Within HSE, MoZnNaF6 (space group P-31c) is found to have a maximum magnitude of the atomic-sphere moment μ(Mo) of 1.76 μB. When Li2IrO3 (C2/m) is measured, the bulk modulus is 106 GPa (single crystal, synchrotron single-crystal XRD to 3.8 GPa). alpha-Li2IrO3 (space group C2/m) was studied in vdW-DF2, Reuss's bound, as under hydrostatic pressure, where its bulk modulus equals 103 GPa.